Q: What does r2SCAN meta-GGA give for Pd4Sr2GeP3 (space group No. 115)?
A: The volume is 18.4 Å³ per atom.

Q: What does r2SCAN meta-GGA give for Sr2Au3In4Ga intermetallic (space group No. 115)?
A: The volume is 24.9 Å³ per atom.

Task: estimate the DFT (PBEsol) result for BaB2GeO6 (space group No. 148) (uniaxial [0001] strain of -1.5%).
Answer: volume 11.6 Å³ per atom

Task: estimate the r2SCAN meta-GGA result for Y3Pd20P6 (space group Fm-3m).
Answer: volume 15.6 Å³ per atom

Task: estimate the r2SCAN meta-GGA result for a configurationally random alloy of MgSi(P1−xAsx)2 (x = 0.75) (space group No. 122).
Answer: volume 22.7 Å³ per atom

Task: estimate the SCAN result for the magnesium yttrium silver silicide MgYAg2Si2 (space group No. 164).
Answer: volume 18.4 Å³ per atom

Task: estimate the r2SCAN meta-GGA result for Ti5Fe2SiC5 (space group P4/mmm).
Answer: volume 10.6 Å³ per atom

Q: What does r²SCAN+rVV10 give for YPSe2S2 (space group No. 2)?
A: The volume is 25.9 Å³ per atom.

In experiments on unstrained InP (F-43m), the volume is 25.03 Å³/atom (diffraction).
Q: What does HSE06 hybrid DFT give for the indium phosphide InP ((110) plane strained biaxially by -2%)?
A: The volume is 25.0 Å³ per atom.

When MoS2 (R3m) is measured, the volume is 17.73 Å³/atom (diffraction).
Q: What does PET-OMat-S+D3(BJ) (machine-learned potential) give for 3R-MoS2 (space group No. 160)?
A: The volume is 17.5 Å³ per atom.

Task: estimate the r²SCAN+SOC result for CdSi (space group Cmcm).
Answer: volume 22.4 Å³ per atom

Task: estimate the r2SCAN meta-GGA result for Ba2Sr6RhPt (space group Fm-3m).
Answer: volume 44.9 Å³ per atom

In the lab, MgSiP2 (I-42d) shows a volume of 20.65 Å³/atom (diffraction).
Q: What does r2SCAN meta-GGA give for chalcopyrite MgSiP2 (space group No. 122)?
A: The volume is 20.8 Å³ per atom.

Task: estimate the DFT (PBEsol) result for Pt10FeNi intermetallic (space group No. 10) (remark: not the ground state).
Answer: volume 14.7 Å³ per atom

Task: estimate the DFT-LDA result for the barium cobalt lithium nitride Ba2CoLiN (space group No. 123).
Answer: volume 22.4 Å³ per atom

Q: What does r2SCAN meta-GGA give for Rh3Cu4 intermetallic (space group No. 139)?
A: The volume is 12.6 Å³ per atom.